Compound, Symmetry, Functional, Result, observed
Co2B6O9F3(NO3), P3, r²SCAN+U+rVV10, bulk modulus 76 GPa, -
X2-Y₂SiO₅, "C2/c, #15", DFT-r2SCAN, bulk modulus 98 GPa, "bulk modulus 108 GPa (polycrystal, impulse excitation)"
HfTi₂Rh₅, "Pbam, #55", DFT-r2SCAN, permittivity at 633 nm (ε1) 6.9; permittivity at 633 nm (ε2) 31, -
AlSb₂Se₂Cl₄, "P1̄, #2", DFT-HSE06, theoretical band gap 1.58 eV, -
Ti₃Ta₅Ir₈Cu₃Si₈, "Amm2, #38", DFT-r2SCAN, theoretical band gap 0.42 eV, -
ScTiIrCu, "F4̄3m, #216", DFT-r2SCAN, "electrons per atom (filled shells, Sc 3d) 2.0; band centre from the Fermi level (filled shells, Sc 3d) -2.81 eV; electrons per atom (filled shells, Ti 3d) 2.9; band centre from the Fermi level (filled shells, Ti 3d) -2.26 eV; electrons per atom (filled shells, Ir 5d) 8.0; band centre from the Fermi level (filled shells, Ir 5d) -3.45 eV", -
SrCuInSe3, P21/m, r²SCAN+rVV10, energy above hull 44 meV/atom; cohesive energy 3.91 eV/atom; density 5.75 g/cm³, -
Ca12PdZn6, Im-3, DFT-r2SCAN, field gradient's asymmetry (Zn) 0.79; quadrupole coupling size (Zn) 9.23 MHz; highest NQR line (Zn) 2.53 MHz, -
Ca2NiCoSi4O12, C2, r²SCAN+U, bulk over shear modulus 1.83; longitudinal sound speed 7.46 km/s; transverse sound speed 4.19 km/s; mean sound speed 4.67 km/s; Debye temperature 624 K; minimum lattice thermal conductivity 1.8 W/(m K), -
ZnSiAs₂(100) (I4̄2d) grown on InGaN₂(100) (Pmc2₁) [wurtzite (11-20)], -, r²SCAN+rVV10 with HSE06 band edges, valence offset (film less substrate) 1.02 eV; conduction offset (film less substrate) 1.12 eV, -
Rh₂CdIn, "Fm3̄m, #225", DFT-r2SCAN, absorption of a small sphere in water (400 to 700 nm) 20 μm²/μm³; absorption of a small sphere in water (700 to 1350 nm) 6.3 μm²/μm³, -
KLuMgTe₃, "Cmcm, #63", r²SCAN+rVV10, field gradient Vzz (K) -0.166 ×10²¹ V/m²; field gradient's asymmetry (K) 0.29; quadrupole coupling size (K) 0.242 MHz; highest NQR line (K) 0.123 MHz; field gradient Vzz (Lu) 9.82 ×10²¹ V/m²; field gradient's asymmetry (Lu) 0.05, -